According to PBEsol, zirconium ditelluride (ZrTe2) (space group C2/m) has a lowest optical phonon frequency at Γ (imaginary shown as negative) of 48.84 cm-1, a linear CTE α_avg (300 K) of 14.04 10⁻⁶/K, a mode-averaged Grüneisen parameter at T = 300 K of 1.135, an isobaric heat capacity Cp at T = 300 K of 74.28 J/(mol K) and an entropy (298.15 K) of 128.82 J/(mol K). In the lab, ZrTe2 (P-3m1) shows a heat capacity of 74.1 J/(mol K) (298.15 K, low-temperature calorimetry) and a standard entropy of 124.2 J/(mol K) (298.15 K, low-temperature calorimetry).
According to r²SCAN, MgSc₂Al (space group Fm-3m) has a lowest optical phonon frequency at Γ (imaginary shown as negative) of 217.8 cm-1, a linear CTE α_avg (300 K) of 11.75 10⁻⁶/K, a mode-averaged Grüneisen parameter at T = 300 K of 1.294, an isobaric heat capacity Cp at T = 300 K of 94.32 J/(mol K) and an entropy (298.15 K) of 113.40 J/(mol K).
At the PET-OMAD-S (machine-learned potential) level, Sr₂SSe (space group R-3m) shows a lowest optical phonon frequency at Γ (imaginary shown as negative) of 101.1 cm-1, a linear CTE α_avg (300 K) of 12.03 10⁻⁶/K, a linear thermal expansivity normal to the c-axis at 300 K of 10.61 10⁻⁶/K, a linear thermal expansivity along c at 300 K of 14.88 10⁻⁶/K, a mode-averaged Grüneisen parameter at T = 300 K of 1.243 and an isobaric heat capacity Cp at T = 300 K of 97.28 J/(mol K).
According to PBEsol, dicalcium cuprate (Ca2CuO3) (space group Immm) has a lowest optical phonon frequency at Γ (imaginary shown as negative) of 163.1 cm-1, a linear CTE α_avg (300 K) of 12.89 10⁻⁶/K, a mode-averaged Grüneisen parameter at T = 300 K of 1.605, an isobaric heat capacity Cp at T = 300 K of 128.04 J/(mol K) and an entropy (298.15 K) of 128.94 J/(mol K).
At the PBEsol level, ZrNi₂Si₂ (space group I4/mmm) (at 2.5 gigapascals) shows a lowest optical phonon frequency at Γ (imaginary shown as negative) of 176.6 cm-1, a linear CTE α_avg (300 K) of 7.971 10⁻⁶/K, a mode-averaged Grüneisen parameter at T = 300 K of 1.699, an isobaric heat capacity Cp at T = 300 K of 110.85 J/(mol K) and an entropy (298.15 K) of 121.80 J/(mol K).
According to PET-OMAD-S (machine-learned potential), Mg₂CuGaSe₄ (space group I-42m) has a lowest optical phonon frequency at Γ (imaginary shown as negative) of 65.19 cm-1, a linear CTE α_avg (300 K) of 5.846 10⁻⁶/K, a mode-averaged Grüneisen parameter at T = 300 K of 0.588, an isobaric heat capacity Cp at T = 300 K of 187.12 J/(mol K) and an entropy (298.15 K) of 283.04 J/(mol K).
At the r²SCAN level, Y₃InO (space group Pm-3m) shows a lowest optical phonon frequency at Γ (imaginary shown as negative) of 113.6 cm-1, a linear CTE α_avg (300 K) of 11.90 10⁻⁶/K, a mode-averaged Grüneisen parameter at T = 300 K of 1.720, an isobaric heat capacity Cp at T = 300 K of 120.45 J/(mol K) and an entropy (298.15 K) of 172.40 J/(mol K).
At the PET-OMAD-S (machine-learned potential) level, Sc₂AlN₃ (space group P-3m1) shows a lowest optical phonon frequency at Γ (imaginary shown as negative) of 186.9 cm-1, a linear CTE α_avg (300 K) of 7.437 10⁻⁶/K, a linear thermal expansivity normal to the c-axis at 300 K of 7.941 10⁻⁶/K, a linear thermal expansivity along c at 300 K of 6.430 10⁻⁶/K, a mode-averaged Grüneisen parameter at T = 300 K of 1.652 and an isobaric heat capacity Cp at T = 300 K of 111.24 J/(mol K).
According to PET-OMAD-S (machine-learned potential), molybdenum diarsenide (MoAs2) (space group C2/m) has a lowest optical phonon frequency at Γ (imaginary shown as negative) of 138.9 cm-1, a linear CTE α_avg (300 K) of 9.369 10⁻⁶/K, a mode-averaged Grüneisen parameter at T = 300 K of 1.717, an isobaric heat capacity Cp at T = 300 K of 70.50 J/(mol K) and an entropy (298.15 K) of 88.05 J/(mol K).
According to r²SCAN, VAl (space group Cmmm) has a lowest optical phonon frequency at Γ (imaginary shown as negative) of 236.1 cm-1, a linear CTE α_avg (300 K) of 8.390 10⁻⁶/K, a mode-averaged Grüneisen parameter at T = 300 K of 1.489, an isobaric heat capacity Cp at T = 300 K of 44.64 J/(mol K) and an entropy (298.15 K) of 44.34 J/(mol K).
At the PET-OMAD-S (machine-learned potential) level, NbW₃ (space group P4/mmm) shows a lowest optical phonon frequency at Γ (imaginary shown as negative) of 144.2 cm-1, a linear CTE α_avg (300 K) of 5.091 10⁻⁶/K, a linear thermal expansivity normal to the c-axis at 300 K of 4.660 10⁻⁶/K, a linear thermal expansivity along c at 300 K of 5.951 10⁻⁶/K, a mode-averaged Grüneisen parameter at T = 300 K of 1.615 and an isobaric heat capacity Cp at T = 300 K of 95.20 J/(mol K).
According to r²SCAN, Ti₂ZrAl₅ (space group I4/mmm) has a lowest optical phonon frequency at Γ (imaginary shown as negative) of 163.5 cm-1, a linear CTE α_avg (300 K) of 9.233 10⁻⁶/K, a mode-averaged Grüneisen parameter at T = 300 K of 1.431, an isobaric heat capacity Cp at T = 300 K of 181.12 J/(mol K) and an entropy (298.15 K) of 187.36 J/(mol K).
According to PET-OMAD-S (machine-learned potential), LiCu₂Si (space group Fm-3m) (at 5 gigapascals) has a lowest optical phonon frequency at Γ (imaginary shown as negative) of 147.4 cm-1, a linear CTE α_avg (300 K) of 16.33 10⁻⁶/K, a mode-averaged Grüneisen parameter at T = 300 K of 1.969, an isobaric heat capacity Cp at T = 300 K of 88.28 J/(mol K) and an entropy (298.15 K) of 103.80 J/(mol K).
According to r²SCAN, MgY₂Al (space group Fm-3m) has a lowest optical phonon frequency at Γ (imaginary shown as negative) of 159.9 cm-1, a linear CTE α_avg (300 K) of 11.42 10⁻⁶/K, a mode-averaged Grüneisen parameter at T = 300 K of 1.236, an isobaric heat capacity Cp at T = 300 K of 96.60 J/(mol K) and an entropy (298.15 K) of 135.00 J/(mol K).
According to PET-OMAD-S (machine-learned potential), BaCaS₂ (space group R-3m) has a lowest optical phonon frequency at Γ (imaginary shown as negative) of 106.0 cm-1, a linear CTE α_avg (300 K) of 11.06 10⁻⁶/K, a linear thermal expansivity normal to the c-axis at 300 K of 11.43 10⁻⁶/K, a linear thermal expansivity along c at 300 K of 10.33 10⁻⁶/K, a mode-averaged Grüneisen parameter at T = 300 K of 1.173 and an isobaric heat capacity Cp at T = 300 K of 95.68 J/(mol K).
At the PBEsol level, YCu₂Sn (space group Fm-3m) shows a lowest optical phonon frequency at Γ (imaginary shown as negative) of 114.1 cm-1, a linear CTE α_avg (300 K) of 17.01 10⁻⁶/K, a mode-averaged Grüneisen parameter at T = 300 K of 2.195, an isobaric heat capacity Cp at T = 300 K of 100.60 J/(mol K) and an entropy (298.15 K) of 162.84 J/(mol K).
At the r²SCAN level, cotunnite-type lead bromide (PbBr2) shows a lowest optical phonon frequency at Γ (imaginary shown as negative) of 16.94 cm-1, a linear CTE α_avg (300 K) of 30.92 10⁻⁶/K, a mode-averaged Grüneisen parameter at T = 300 K of 1.341, an isobaric heat capacity Cp at T = 300 K of 76.56 J/(mol K) and an entropy (298.15 K) of 159.27 J/(mol K). As measured, it has a heat capacity of 80.1 J/(mol K) (298.15 K, evaluated compilation) and a standard entropy of 161.1 J/(mol K) (298 K).
At the PBEsol level, Sc₂SbSe (space group P4/mmm) shows a lowest optical phonon frequency at Γ (imaginary shown as negative) of 62.68 cm-1, a linear CTE α_avg (300 K) of 13.99 10⁻⁶/K, a linear thermal expansivity normal to the c-axis at 300 K of 14.18 10⁻⁶/K, a linear thermal expansivity along c at 300 K of 13.60 10⁻⁶/K, a mode-averaged Grüneisen parameter at T = 300 K of 1.841 and an isobaric heat capacity Cp at T = 300 K of 98.20 J/(mol K).
According to r²SCAN, orthorhombic iron ditelluride (FeTe2) (at 3 gigapascals) has a lowest optical phonon frequency at Γ (imaginary shown as negative) of 118.6 cm-1, a linear CTE α_avg (300 K) of 8.218 10⁻⁶/K, a mode-averaged Grüneisen parameter at T = 300 K of 1.474, an isobaric heat capacity Cp at T = 300 K of 70.47 J/(mol K) and an entropy (298.15 K) of 91.41 J/(mol K). In experiments on FeTe2 (Pnnm) at ambient pressure, the heat capacity is 73.89 J/(mol K) (302.2 K) and the standard entropy is 100.3 J/(mol K) (298 K).
At the LDA level, magnesium boron nitride (Mg3BN3) (space group P4/mmm) shows a lowest optical phonon frequency at Γ (imaginary shown as negative) of 147.7 cm-1, a linear CTE α_avg (300 K) of 10.99 10⁻⁶/K, a linear thermal expansivity normal to the c-axis at 300 K of 13.01 10⁻⁶/K, a linear thermal expansivity along c at 300 K of 6.957 10⁻⁶/K, a mode-averaged Grüneisen parameter at T = 300 K of 1.524 and an isobaric heat capacity Cp at T = 300 K of 123.97 J/(mol K).
According to PBEsol, Sc₂PAs (space group R-3m) has a lowest optical phonon frequency at Γ (imaginary shown as negative) of 198.9 cm-1, a linear CTE α_avg (300 K) of 9.656 10⁻⁶/K, a linear thermal expansivity normal to the c-axis at 300 K of 9.672 10⁻⁶/K, a linear thermal expansivity along c at 300 K of 9.624 10⁻⁶/K, a mode-averaged Grüneisen parameter at T = 300 K of 1.433 and an isobaric heat capacity Cp at T = 300 K of 91.92 J/(mol K).
At the r²SCAN level, Ba₂BiI (space group R-3m) shows a lowest optical phonon frequency at Γ (imaginary shown as negative) of 50.66 cm-1, a linear CTE α_avg (300 K) of 21.50 10⁻⁶/K, a mode-averaged Grüneisen parameter at T = 300 K of 1.506, an isobaric heat capacity Cp at T = 300 K of 101.72 J/(mol K) and an entropy (298.15 K) of 219.88 J/(mol K).
At the PBEsol level, NbIrPb (space group F-43m) shows a lowest optical phonon frequency at Γ (imaginary shown as negative) of 158.2 cm-1, a linear CTE α_avg (300 K) of 6.575 10⁻⁶/K, a mode-averaged Grüneisen parameter at T = 300 K of 1.778, an isobaric heat capacity Cp at T = 300 K of 72.24 J/(mol K) and an entropy (298.15 K) of 109.59 J/(mol K).
According to r²SCAN, cristobalite-type boron phosphate (BPO4) (space group I-4) (at 4 gigapascals) has a lowest optical phonon frequency at Γ (imaginary shown as negative) of 261.2 cm-1, a linear CTE α_avg (300 K) of 5.638 10⁻⁶/K, a mode-averaged Grüneisen parameter at T = 300 K of 0.577, an isobaric heat capacity Cp at T = 300 K of 76.02 J/(mol K) and an entropy (298.15 K) of 58.260 J/(mol K). In experiments on BPO4 (I-4) at ambient pressure, the linear thermal expansion coefficient is 9.4 10⁻⁶/K (powder, 298 to 1173 K, high-temperature X-ray diffraction).
At the PBEsol level, CdHgTe₂ (space group I-42d) shows a lowest optical phonon frequency at Γ (imaginary shown as negative) of 24.36 cm-1, a mode-averaged Grüneisen parameter at T = 300 K of 0.509, an isobaric heat capacity Cp at T = 300 K of 97.92 J/(mol K) and an entropy (298.15 K) of 202.08 J/(mol K).
According to PBEsol, KSrMg4 (space group F-43m) has a lowest optical phonon frequency at Γ (imaginary shown as negative) of 104.4 cm-1, a linear CTE α_avg (300 K) of 26.04 10⁻⁶/K, a mode-averaged Grüneisen parameter at T = 300 K of 1.353, an isobaric heat capacity Cp at T = 300 K of 152.40 J/(mol K) and an entropy (298.15 K) of 237.96 J/(mol K).
According to r²SCAN, ZrCuGaAl (space group Pmmm) has a lowest optical phonon frequency at Γ (imaginary shown as negative) of 99.51 cm-1, a linear CTE α_avg (300 K) of 12.30 10⁻⁶/K, a mode-averaged Grüneisen parameter at T = 300 K of 1.832, an isobaric heat capacity Cp at T = 300 K of 96.00 J/(mol K) and an entropy (298.15 K) of 129.40 J/(mol K).
According to r²SCAN, TiRuSi (space group Pnma) has a lowest optical phonon frequency at Γ (imaginary shown as negative) of 98.92 cm-1, a linear CTE α_avg (300 K) of 6.186 10⁻⁶/K, a mode-averaged Grüneisen parameter at T = 300 K of 1.433, an isobaric heat capacity Cp at T = 300 K of 66.99 J/(mol K) and an entropy (298.15 K) of 75.48 J/(mol K).
According to r²SCAN, CaMg3 (space group Fm-3m) has a lowest optical phonon frequency at Γ (imaginary shown as negative) of 169.8 cm-1, a linear CTE α_avg (300 K) of 23.04 10⁻⁶/K, a mode-averaged Grüneisen parameter at T = 300 K of 1.464, an isobaric heat capacity Cp at T = 300 K of 98.56 J/(mol K) and an entropy (298.15 K) of 134.96 J/(mol K).
At the PBEsol level, HfZr₂GeO₈ (space group C2/m) shows a lowest optical phonon frequency at Γ (imaginary shown as negative) of 73.76 cm-1, a linear CTE α_avg (300 K) of 3.380 10⁻⁶/K, a mode-averaged Grüneisen parameter at T = 300 K of 0.791, an isobaric heat capacity Cp at T = 300 K of 230.0 J/(mol K) and an entropy (298.15 K) of 224.0 J/(mol K).
According to PBEsol, half-Heusler LiInGe (space group F-43m) has a lowest optical phonon frequency at Γ (imaginary shown as negative) of 183.0 cm-1, a linear CTE α_avg (300 K) of 16.93 10⁻⁶/K, a mode-averaged Grüneisen parameter at T = 300 K of 1.318, an isobaric heat capacity Cp at T = 300 K of 71.40 J/(mol K) and an entropy (298.15 K) of 100.50 J/(mol K).
According to PET-OMAD-S (machine-learned potential), RuRhGa₂ (space group P4/mmm) has a lowest optical phonon frequency at Γ (imaginary shown as negative) of 117.3 cm-1, a linear CTE α_avg (300 K) of 11.06 10⁻⁶/K, a linear thermal expansivity normal to the c-axis at 300 K of 11.16 10⁻⁶/K, a linear thermal expansivity along c at 300 K of 10.87 10⁻⁶/K, a mode-averaged Grüneisen parameter at T = 300 K of 2.276 and an isobaric heat capacity Cp at T = 300 K of 96.04 J/(mol K).